Calculated properties

Task: estimate the PBE0 result for a native oxygen interstitial complexed with a silicon dopant on an aluminum site (O_i–Si_Al) in alpha-Al2O3 (#167).
Answer: binding energy E_b (Si_Al^{+} + O_i^{+} -> (Si_Al–O_i)^{2+}, positive means attraction) -0.18 eV, binding energy E_b (Si_Al^{+} + O_i^{0} -> (Si_Al–O_i)^{+}, positive means attraction) 0.30 eV, binding energy E_b (Si_Al^{+} + O_i^{2-} -> (Si_Al–O_i)^{-}, positive means attraction) 0.97 eV and binding energy E_b (Si_Al^{-} + O_i^{2-} -> (Si_Al–O_i)^{3-}, positive means attraction) 0.36 eV

Q: What does DD-r2SCANH give for a neutral O vacancy (3-fold site) in CaSn2O5 (Cmcm) (48-atom cell)?
A: The calculated widest band gap in the vicinity of the Fermi level is 3.165 eV and the calculated electronic gap between occupied and empty levels is 3.165 eV.

Q: What does LDA give for La2NiO2 (I4/mmm) (on the lattice of La2NiN2)?
A: The mean density of states in a window of roughly ±0.2 eV centred on E_F is 0.536 states/eV per atom.

Task: estimate the r2SCAN result for SrMg4Rh2 (P42/mnm).
Answer: E_f -0.32 eV/atom

Q: What does r2SCAN+U give for Na3FeBO7P (#11)?
A: The mean atoms-in-molecules (AIM) charge on Na is 0.89 e, the mean atoms-in-molecules (AIM) charge on Fe is 1.97 e, the mean atoms-in-molecules (AIM) charge on B is 2.39 e, the mean atoms-in-molecules (AIM) charge on P is 3.88 e and the mean atoms-in-molecules (AIM) charge on O is -1.56 e.

Q: What does r2SCAN give for Pd2TbGe2 (#139)?
A: The relative change in cell parameter a (%) for a relative volume change of 1% is 0.41 and the axial strain ε_c (%) at a volume strain of 1% is 0.18.

Task: estimate the r2SCAN result for SnGa2In9 (#123).
Answer: intraband plasma frequency 8.75 eV, rms band velocity at the Fermi level 13.0 ×10⁵ m/s, figure of merit ρ_0λ 8.88 ×10⁻¹⁶ Ω m², ω_p,min 8.38 eV, max. plasma freq. 8.93 eV and resistivity–mean free path product along the best axis 8.52 ×10⁻¹⁶ Ω m²

Task: estimate the r2SCAN+rVV10 result for a-BN (atomic ratio B:N = 73:27, mass density 2.450 g cm⁻³) (remark: a learned potential made the glass).
Answer: harmonic heat capacity at 500 K 1.50 J/(g K) and harmonic heat capacity at 600 K 1.65 J/(g K)

Task: estimate the PBEsol result for IrCaNaH6 (#131).
Answer: E_f -0.59 eV/atom

Q: What does r2SCAN give for Ti3B (Pnma)?
A: The cell volume per atom is 14.1 A^3/atom.

Q: What does r2SCAN give for MnCrP2 (#31)?
A: The Fermi-level DOS projected onto Cr 3d orbitals (per eV per Cr atom) is 0.40, the Fermi-level DOS projected onto Mn 3d orbitals (per eV per Mn atom) is 0.24 and the Fermi-level DOS projected onto P 3p orbitals (per eV per P atom) is 0.13.

Task: estimate the r2SCAN+rVV10 result for In3Sb (#194).
Answer: E_f 0.04 eV/atom

Q: What does r2SCAN+rVV10 give for the (0001) surface of MgIn2Se4 (R-3m)?
A: The surface energy per unit area is 0.13 J/m2.

Task: estimate the HSE06 result for a gold dopant on a lanthanum site (Au_La) in a-La2O3 (average over sites) (remark: this method failed its lab check; a learned potential made the glass).
Answer: U_eff = E(q+1) + E(q−1) − 2E(q) at q = -1 -0.87 eV

Task: estimate the r2SCAN result for Mn5Ge3 (#193).
Answer: total magnetic moment per atom 1.92 Bohr magnetons per atom
As measured, Mn5Ge3 (P63/mcm) has a net moment of 1.62 μB/atom (on a bulk sample).

Q: What does r2SCAN give for a (1 0 2)-oriented Hg2CuBS4 surface (#82) (terminated by 2 S over CuHg2BS, from the bulk band edges)?
A: The surface electron affinity is 4.99 eV.